Measured properties

Experiments find that Hg2AlF5(H2O)2 (I4cm, Z = 4, single crystal, X-ray diffraction) has a volume of the conventional unit cell of 633.4 Å³.
Experiments find that NdGe2Rh2 (I4/mmm, Z = 2, diffraction) has a volume of the conventional unit cell of 178.7 Å³.
Experiment gives Ca (β, hcp (A3), P63/mmc, 2 atoms per cell) a volume of the conventional unit cell of 88.72 Å³.
Experiments find that ZnSe (cubic, F-43m, 8 atoms per cell) has a volume of the conventional unit cell of 182 Å³.
Experiments find that PbFCl (matlockite, P4/nmm, 6 atoms per cell) has a volume of the conventional unit cell of 122.2 Å³.
Experiments find that WS8Cl6 (P-1, Z = 2, diffraction) has a volume of the conventional unit cell of 775.2 Å³.
Experiments find that Y9C4I8O (Pmmn, Z = 2, diffraction) has a volume of the conventional unit cell of 1209 Å³.
Experiments find that Cs2LiDyCl6 (elpasolite (cubic K2NaAlF6 type), Fm-3m, 40 atoms per cell, powder X-ray diffraction) has a volume of the conventional unit cell of 1153 Å³.